{"compound": "HgCdO2", "space_group": "C2/m", "system": "interstitial Cd", "method": "r2SCAN with HSE06 band edges", "remark": "further charges may be stable; The perfect crystal gains by a distortion that a defect or a carrier set off in the larger supercell, so it is probably unstable at 0 K, and these numbers are for the undistorted form", "unpaired electron number in the q = +2 state": 0.00, "unpaired electron number in the q = +1 state": 1, "unpaired electron number in the q = 0 state": 0.00}
{"compound": "cubic perovskite KNiF₃", "experimental value": "shear modulus = 45.6 GPa (VRH average of elastic constants of Rousseau et al.), Poisson's ratio = 0.273 (cubic perovskite, 298 K, Hill average of measured single-crystal elastic constants, ultrasonic pulse)", "method": "B3LYP", "polycrystalline shear modulus G [GPa]": 41.5, "orientation-averaged Young's modulus [GPa]": 106, "isotropic Poisson's ratio": 0.277, "elastic stiffness constant C11 [GPa]": 145, "elastic stiffness constant C12 [GPa]": 46.3, "elastic stiffness constant C13 [GPa]": 46.3}
{"compound": "Mo1 N4 Ta1 W2", "space_group": "Pmm2", "method": "rev-vdW-DF2", "density of states within about 0.2 eV of the Fermi energy [states/eV per atom]": 0.433}
{"compound": "Ga1 Rh2 Sr2", "space_group": "Immm", "method": "DFT-r2SCAN", "ω_p [eV]": 4.24, "root-mean-square Fermi velocity [×10⁵ m/s]": 5.59, "interconnect figure of merit ρλ [×10⁻¹⁶ Ω m²]": 17.0, "lowest Drude plasma frequency [eV]": 2.90, "largest principal plasma frequency [eV]": 5.51, "electrical resistivity times electron mean free path (ρ·λ) for transport along the best axis [×10⁻¹⁶ Ω m²]": 11.1}
{"compound": "ordered Ti₃In₀.₅Ga₀.₅(210) surface", "space_group": "Pm3̄", "method": "DFT-PBEsol", "electron work function [eV]": 3.95}
{"compound": "Ba2 Cu1 Ir1 O1 S5", "space_group": "Cm", "method": "DFT-PBEsol", "remark": "doubtful: the cell and its end members may not have kept one structure", "formation energy referenced to the I4/m phases of Ba₂IrCuO₆ and Ba₂IrCuS₆ [meV per atom]": 53.23}
{"compound": "Mg2B24C", "space_group": "P-4n2", "system": "(110) surface, ending in half a plane of B over 2 B, from the bulk band edges", "method": "DFT-HSE06", "conduction band minimum below the vacuum level [eV]": 3.62}
{"compound": "film of cubic HfN (100) on tetragonal K₂UO₄ (001)", "method": "r2SCAN+rVV10", "remark": "this method failed a lab check: work of separation", "W_sep [J/m^2]": 1.84}
{"compound": "BaZr(BO3)2", "space_group": "R-3", "method": "DFT-r2SCAN", "principal component of the electric field gradient at the oxygen site [×10²¹ V/m²]": -5.38, "asymmetry parameter of the electric field gradient at O": 0.93, "O NQCC (absolute value) [MHz]": 3.33, "highest NQR transition frequency for O [MHz]": 0.892}
{"compound": "C₁₄H₁₁NO", "space_group": "P1̄", "method": "r2SCAN+rVV10", "electron DOS effective mass [m₀]": 3.6, "effective conduction band density of states (300 K) [cm^-3]": 1.7e+20, "energy separation between the two lowest conduction bands [eV]": 0.14, "valence-band hole effective mass [m₀]": 5.2, "hole DOS effective mass [m₀]": 6.5, "hole effective density of states (Nv) at 300 K [cm^-3]": 4.1e+20}
{"compound": "cubic RbBH₄", "space_group": "F4̄3m", "experimental value": "RbBH4 (Fm-3m): bulk modulus = 14.5 GPa", "method": "optB88-vdW", "bulk elastic modulus [GPa]": 16}
{"compound": "N1 P3 S3 Y8", "space_group": "R3̄m", "method": "DFT-r2SCAN", "4d-projected local density of states at the Fermi level per eV per yttrium atom": 0.78, "3p-projected local density of states at the Fermi level per eV per phosphorus atom": 0.096, "2p-projected local density of states at the Fermi level per eV per nitrogen atom": 0.040, "3p-projected local density of states at the Fermi level per eV per sulfur atom": 0.079}